When Cs2NaTa3O9 (P-3m1) is calculated with mBJ, the calculated smallest direct gap is 3.253 eV.
We ran r2SCAN+rVV10 on amorphous Nb32Ba9Te59 oxide (remark: a learned potential made the glass) and found that its density is 5.101 g/cm³, its Young's modulus is 48.775 GPa, its mean coordination of the cations is 4.907, its mean bond length is 2.094 Å and its formation energy is -1.889 eV/atom.
We ran r2SCAN with HSE06 band edges on a vacancy on the Pr sublattice in cuspidine-type Pr4Ga2O9 (4e position (0.17, 0.62, 0.57), grown under conditions most conducive to this defect) (remark: further charges may be stable) and found that its formation energy with Fermi level at valence band top (charge +3) is 3.04 eV, its formation energy with Fermi level at valence band top (charge +2) is 2.77 eV, its formation energy with Fermi level at valence band top (charge +1) is 3.92 eV, its formation energy with Fermi level at valence band top (charge 0) is 5.28 eV, its formation energy with Fermi level at valence band top (charge -1) is 7.05 eV and its formation energy with Fermi level at valence band top (charge -2) is 9.00 eV.
When NaLa4AuO8 (Cmmm, orthorhombic) is calculated with r2SCAN meta-GGA, the electron mass (along a) is 0.56 m_e and the electron mass (along c) is 0.56 m_e.
We ran r2SCAN+rVV10 on C32H22F2N6NiS4 (P-1, triclinic) and found that its mean electron mass is 21.00 electron masses.
When a vacancy on the Sb sublattice in kyawthuite (BiSbO4) is calculated with r2SCAN with HSE06 band edges, the zero phonon line (electron capture at charge -2) is 2.21 eV, the relaxation energy (electron capture at charge -2) is 0.75 eV, the mean phonon energy (electron capture at charge -2) is 80 meV, the lower bound on the Huang Rhys factor (electron capture at charge -2) is 9.3, the classical barrier to nonradiative capture (electron capture at charge -2) is 0.71 eV and the emission peak if radiative (electron capture at charge -2) is 1.46 eV.
We ran r2SCANh on delafossite CuFeO2 (remark: the magnetic order is undecided) and found that its net moment is 0.00 μB per atom. As measured, CuFeO2 (R-3m) has a saturation moment per atom of 1.25 μB (delafossite, rhombohedral, powder, in a saturating field, 8 K, pulsed-field magnetization).
We ran r2SCAN meta-GGA on Li4Y3ScS8 (R-3m) and found that its calculated band gap is 2.16 eV.
When 2H-WS2 (P63/mmc) (+2% uniaxial strain along [1-100]) is calculated with MACE-MPA-0+D3(BJ) (machine-learned potential), the energy relative to the unstrained cell is 5.357 meV/atom and the uniaxial stress, positive in tension is 4.713 GPa.
We ran HSE06 hybrid DFT on Nb11W (Immm, orthorhombic) and found that its density of states within about 0.4 eV of the Fermi level is 1.076 states/eV per atom.
When Sr2Au2Ge (C2/m, monoclinic) is calculated with r2SCAN meta-GGA, the colour CIELAB (L*) is 77, the colour CIELAB (a*) is -1, the colour CIELAB (b*) is 7 and the colour CIELAB (C*) is 7.
When Be8CoIrAl2 (P-4m2, tetragonal) (ε_[100] = -1%, uniaxial) is calculated with LAK, the calculated band gap is 0.44 eV.
We ran r2SCAN meta-GGA on Nb6CP2 (C2/m) and found that its shear modulus is 110 GPa, its Young's modulus is 283 GPa, its Poisson ratio is 0.28, its density is 7.67 g/cm³, its hydrostatic bulk modulus is 215 GPa and its universal anisotropy index is 0.62.
We ran r2SCAN+rVV10 on Ba2PdSb2 (C2/m, monoclinic) and found that its mean interband ε2 from 800 to 2500 nm is 9.7.
When Cs2CdZnF6 (Fm-3m, cubic) is calculated with PET-MAD-S 1.6 (machine-learned potential), the energy of formation is -2.78 eV per atom.
When Cs3Mn2InBr9 (P-3m1, trigonal) is calculated with HSE06 hybrid DFT, the sizes of the largest moments within atomic spheres (Mn) is 4.50 μB and the sizes of the largest moments within atomic spheres (In) is 0.21 μB.